With DFT-LDA, we obtain for Se8S in P1 a mean electron effective mass of 0.11 m_e.

With DFT (PBE), we obtain for ClHLi2 in P4/mbm, #127 a mean electron effective mass of 0.47 m_e.

Calculations on digold sulfide in Pn-3m, #224 (under 4 GPa) with DFT (PBEsol) yield a mean electron effective mass of 0.16 m_e.

With PW91, we obtain for zinc-blende cadmium(II) telluride ((001)-plane biaxial strain: +1.5%) a mean electron effective mass of 0.06 m_e. As measured, unstrained CdTe (F-43m) has an electron mass of 0.11 m_e (density-of-states).

With PW91, we obtain for zinc-blende cadmium(II) selenide in F-43m, #216 (-1.6% strain applied along the [001] axis) a mean electron effective mass of 0.05 m_e. Experiment gives CdSe (F-43m) an electron mass of 0.119 m_e (film, doped, 10.5 nm, 4.2 K, cyclotron resonance).

Calculations on vacancy-ordered double perovskite cesium chlorostannate ((001)-plane biaxial strain: +0.5%) with GLLB-SC yield a mean electron effective mass of 0.73 m_e.

Calculations on lanthanum oxytelluride in I4/mmm, #139 with DFT (r2SCAN) yield a mean electron effective mass of 1.83 m_e.

With DFT (PBEsol), we obtain for C6Si5Sn in Cm, #8 ((001)-plane biaxial strain: +2.4%) a mean electron effective mass of 0.46 m_e.

Calculations on rutile MgF2 in P42/mnm with PBE+D3(BJ) yield a mean electron effective mass of 0.53 m_e.

With r2SCAN+rVV10, we obtain for AgCl5Li4 in C2/m, #12 a mean electron effective mass of 0.60 m_e.

With TPSS, we obtain for B3 aluminum monophosphide a mean electron effective mass of 0.32 m_e.

Calculations on zinc-blende boron monophosphide in F-43m, #216 (+3.38% shear, axes [110] and [001]) with DFT (PBEsol) yield a mean electron effective mass of 0.32 m_e. Experiment gives unstrained BP (zincblende, F-43m) an electron mass of 0.67 m_e (300 K).